First-principles data

1. nickel cobalt oxide NiCoO2 in Fd-3m: PBE+U enthalpy of formation -1.18 eV/atom
2. Sb2GaP2As in I-4m2: DFT (LDA) (remark: doubtful: it includes the strain energy of another functional's geometry) enthalpy of formation 0.16 eV/atom
3. Al3AsS6 in R3: DFT (r2SCAN) enthalpy of formation -0.87 eV/atom
4. Ge5As2Te8 in P-3m1: r2SCAN+rVV10 enthalpy of formation -0.01 eV/atom
5. Pb4C2SiGe in Pm, SL with (m, n) = (1, 1): DFT (r2SCAN) (remark: doubtful: it includes the strain energy of another functional's geometry) enthalpy of formation 1.03 eV/atom
6. RbNaO in P4/nmm: DFT (r2SCAN) enthalpy of formation -1.21 eV/atom
7. antiperovskite Sc3AlC: DFT (r2SCAN) (remark: doubtful: it includes the strain energy of another functional's geometry) enthalpy of formation -0.74 eV/atom
8. Ag7V2O2Cl9 in Immm: r2SCAN+U+rVV10 enthalpy of formation -1.02 eV/atom
9. Mo3BC in Cmcm: DFT (r2SCAN) enthalpy of formation -0.27 eV/atom
10. ZrSiC2 in R3m: DFT-PBEsol enthalpy of formation 0.03 eV/atom
11. nitrosyl bromide in Cm: HSE06+D3 enthalpy of formation 0.16 eV/atom
12. mercury cadmium chloride Hg2CdCl4 in C2/m: HSE06+D3 enthalpy of formation -0.89 eV/atom
13. Mg4B6O13 in I-43m: DFT (r2SCAN) enthalpy of formation -2.78 eV/atom
14. ZrVC2 in R3m: DFT-PBEsol enthalpy of formation 0.03 eV/atom
15. hafnium tungsten niobium carbide HfWNbC3 in P3m1: DFT-PBE (remark: doubtful: it includes the strain energy of another functional's geometry) enthalpy of formation -0.50 eV/atom
16. AgPt2O5 in C2/c: DFT (r2SCAN) enthalpy of formation -0.33 eV/atom
17. Tl4SnTe3 in R-3m: r2SCAN+rVV10 enthalpy of formation -0.30 eV/atom
18. Li2BiSbO6 in C2: DFT (r2SCAN) enthalpy of formation -1.57 eV/atom
19. barium zinc hydride BaZnH4 in F-43m: DFT (r2SCAN) enthalpy of formation -0.37 eV/atom
20. CoFeCrO4 in Imma: DFT (r2SCAN) enthalpy of formation -1.84 eV/atom
21. Re2MnNiSi2 in Cmcm, no spin: DFT (r2SCAN) enthalpy of formation -0.21 eV/atom
22. actinium(III) fluoride in Pmmn: DFT (r2SCAN) enthalpy of formation -4.51 eV/atom
23. tungsten rhenium sulfide WReS4, 2D sheet: DFT (r2SCAN) (remark: doubtful: it includes the strain energy of another functional's geometry) enthalpy of formation -0.60 eV/atom
24. NaGaSe2 in I-42d: DFT (r2SCAN) enthalpy of formation -1.02 eV/atom
25. rhombohedral diantimony triselenide in R-3m: optB86b-vdW enthalpy of formation -0.26 eV/atom [experiment: Sb2Se3 (Pnma): formation enthalpy -128 kJ/mol (at 298.15 K, by direct synthesis calorimetry)]
26. tin lead sulfide SnPbS2 in Pmn21: rev-vdW-DF2 enthalpy of formation -0.61 eV/atom
27. LaBi2O4Cl in R-3m: DFT (r2SCAN) enthalpy of formation -2.15 eV/atom
28. SrIrBe intermetallic in Imma: DFT (r2SCAN) enthalpy of formation -0.05 eV/atom
29. CuNbTe2 in P63mc: r2SCAN+rVV10 enthalpy of formation -0.33 eV/atom
30. titanium aluminum nitride TiAlN in I-4m2: PET-OMAD-S (machine-learned potential) enthalpy of formation -0.93 eV/atom
31. CaCuF4 in I4/mcm: DFT (r2SCAN) enthalpy of formation -3.06 eV/atom
32. CrBr2F2 in Cmmm: r2SCAN+rVV10 enthalpy of formation -1.84 eV/atom